Calculated properties

GeSiSe3 (C2/m), holes; r2SCAN with spin–orbit coupling (remark: The undoped crystal's own electrons and holes change the coefficient by 10 μV/K or more up to 10¹⁸ per cm³ at 900 K, and the second set's often at heavier doping and lower temperature too. Those values hang on the gap, and on giving electrons and holes the same relaxation time. r2SCAN usually makes a gap too narrow. HSE06 gives these bands a gap of 1.55 eV); Seebeck coefficient at 600 K (doping 1e+18 per cm³) 637 μV/K; Seebeck coefficient at 600 K (doping 1e+19 per cm³) 438 μV/K; Seebeck coefficient at 600 K (doping 1e+20 per cm³) 242 μV/K; Seebeck coefficient at 600 K (doping 1e+21 per cm³) 48 μV/K
tetragonal Li₆WN₄ (lithium nitridotungstate) (P4₂/nmc, No. 137); r2SCAN; band gap's slope at 300 K (by thermal expansion) -0.14 meV/K; band gap's zero point shift (by thermal expansion) -50 meV; band gap's shift at 300 K (by thermal expansion) -71 meV
monoclinic TlNpS₂Cl (P2₁/m, No. 11); r2SCAN+rVV10 shifted to the HSE06 gap; theoretical onset above band gap 0.03 eV; onset of direct absorption at 10 per μm 2.79 eV; direct absorption at 589 nm 0.00 per μm; efficiency of an ideal solar cell 0.5 μm thick by direct absorption 17.2 %
monoclinic Li₂Mn(SO₄)₂ (lithium manganese sulfate) (P2₁/c, No. 14); HSE06; sizes of the largest moments within atomic spheres (Mn) 4.27 μB [expt.: ordered moment 4.59 μB (for Mn, 1.85 K, neutron powder diffraction)]
orthorhombic Ag₂NiF₅ (Pbam, No. 55); HSE06; theoretical gap of one spin 4.38 eV
triclinic TlCu₁₂Al₁₁Te₁₂S₁₂ (P1, No. 1); B3LYP; formation energy -0.77 eV/atom
triclinic SbOF₃ (P1̄, No. 2); r2SCAN+rVV10; bulk modulus 25 GPa
orthorhombic Ag₅InGa₂ (Immm, No. 71); r2SCAN; mean Bader charge (Ag) -0.12 e; mean Bader charge (In) 0.28 e; mean Bader charge (Ga) 0.16 e
rhombohedral TlIO₃ (thallium(I) iodate) (R3m, No. 160), n-type carriers; HSE06 with spin–orbit coupling; highest power factor over relaxation time (300 K) 2.7 ×10¹⁰ W/(m K² s); highest power factor over relaxation time (600 K) 9.9 ×10¹⁰ W/(m K² s); highest power factor over relaxation time (900 K) 22 ×10¹⁰ W/(m K² s)
monoclinic CsBiCuBr₅ (C2/c, No. 15); r2SCAN+rVV10; energy above hull 62 meV/atom; cohesive energy 2.85 eV/atom; density 4.75 g/cm³; formation energy with spin-orbit coupling -0.953 eV/atom
Mo3Al2C (P4132), Al 2p core level, reference: aluminium, in space group 225; r2SCAN; binding energy from the Fermi level 72.36 eV; binding energy shift -0.34 eV; initial state part of the shift -0.71 eV; screening part of the shift 0.37 eV
orthorhombic Sc₄In₃Sn (Pmm2, No. 25); r2SCAN; states at the Fermi level per eV per atom of its element (Sc 3d) 1.27; states at the Fermi level per eV per atom of its element (In 5s) 0.014; states at the Fermi level per eV per atom of its element (In 5p) 0.38; states at the Fermi level per eV per atom of its element (Sn 5s) 0.010; states at the Fermi level per eV per atom of its element (Sn 5p) 0.23
BaPt2Au (R-3m); r2SCAN; elastic constant (C11) 214 GPa; elastic constant (C12) 79.6 GPa; elastic constant (C13) 14.5 GPa; elastic constant (C33) 114 GPa; elastic constant (C44) 4.8 GPa; elastic constant (C14) 1.7 GPa
monoclinic Sr₄Bi₂O (P2₁/m, No. 11); r2SCAN+rVV10; mean Bader charge (Sr) 1.39 e; mean Bader charge (Bi) -2.03 e; mean Bader charge (O) -1.50 e
Rh6PdPt (C2/m); r2SCAN; mean Bader charge (Rh) 0.06 e; mean Bader charge (Pd) -0.08 e; mean Bader charge (Pt) -0.29 e
tetragonal LaMgRh₂ (P4/mmm, No. 123); r2SCAN; plasma frequency 4.69 eV; rms Fermi velocity 7.08 ×10⁵ m/s; resistivity times mean free path 16.4 ×10⁻¹⁶ Ω m²; lowest plasma frequency 3.35 eV; highest plasma frequency 5.23 eV; resistivity times mean free path along best axis 13.3 ×10⁻¹⁶ Ω m²
KIrS2 (R-3m), (11-20) surface, 9.3 Å film; HSEsol; theoretical smallest direct gap 1.271 eV
tetragonal ScZrRuRh (P4mm, No. 99); r2SCAN; permittivity at 633 nm (ε1) -1.0; permittivity at 633 nm (ε2) 17
orthorhombic SrNiGa₄ (Cmcm, No. 63); r2SCAN; volume 18.4 Å³/atom
Sr2Pt3InSi4 (P-4m2); r2SCAN; elastic constant (C11) 180 GPa; elastic constant (C12) 68.8 GPa; elastic constant (C13) 86.7 GPa; elastic constant (C33) 185 GPa; elastic constant (C44) 51.3 GPa; elastic constant (C66) 33.0 GPa
tetragonal ordered Sn₀.₂₅Ge₀.₅Si₀.₂₅ (I4̄2d, No. 122); r2SCAN; largest longitudinal e 0.01 C/m²; largest longitudinal d 0.1 pC/N; largest shear d 0.6 pC/N; size of hydrostatic d 0.0 pC/N; largest longitudinal g 0.7 mV m/N; largest thickness coupling k2 0.0 %
orthorhombic CoFe₂Te₃ (Imm2, No. 44); r2SCAN; shear modulus 15 GPa; Young's modulus 41 GPa
trigonal SrTlO₆Cl (P312, No. 149); MS2; theoretical smallest direct gap 1.611 eV
Rb2F3 (Cmc21); r2SCAN; electron effective mass 9.60 m_e
C13H12N2O4 (P21); r2SCAN+rVV10; mean Bader basin volume (C) 8.8 Å³; mean Bader basin volume (H) 6.0 Å³; mean Bader basin volume (O) 15.4 Å³; mean Bader basin volume (N) 14.8 Å³
tetragonal YBi₂O₄Cl (P4/mmm, No. 123), n-type carriers; HSE06 with spin–orbit coupling; Seebeck coefficient at 600 K (doping 1e+18 per cm³) -439 μV/K; Seebeck coefficient at 600 K (doping 1e+19 per cm³) -246 μV/K; Seebeck coefficient at 600 K (doping 1e+20 per cm³) -90 μV/K
monoclinic Fr₂Pb₃O₆ (C2/m, No. 12); r2SCAN; theoretical least direct gap 1.41 eV; theoretical band gap with spin-orbit coupling 1.22 eV; theoretical least direct gap with spin-orbit coupling 1.41 eV
rhombohedral Y₈AsTe₄S₃ (R3̄m, No. 166); r2SCAN+rVV10; colour CIELAB (L*) 67; colour CIELAB (a*) 2; colour CIELAB (b*) 17; colour CIELAB (C*) 17
orthorhombic AgHg₂BS₄ (Pmn2₁, No. 31); r2SCAN shifted to the HSE06 gap; theoretical onset above band gap 0.07 eV; onset of direct absorption at 10 per μm 2.80 eV; direct absorption at 589 nm 4.8 per μm; efficiency of an ideal solar cell 0.5 μm thick by direct absorption 27.3 %
amorphous Si₀.₇₅Al₀.₂₅O₀.₈₀₅N₀.₇₁₄; r2SCAN+rVV10 (remark: a learned potential made the glass; this method failed its lab check; its conductivities tend to be low); Allen-Feldman thermal conductivity at 300 K 1.22 W/(m K); thermal diffusivity at 300 K 0.594 mm²/s
ω-RhCu₂Al₇; r2SCAN; states at the Fermi level 0.23 per eV per atom
trigonal SrNiIrO₆ (P312, No. 149); r2SCAN+U; Curie Weiss temperature -84 K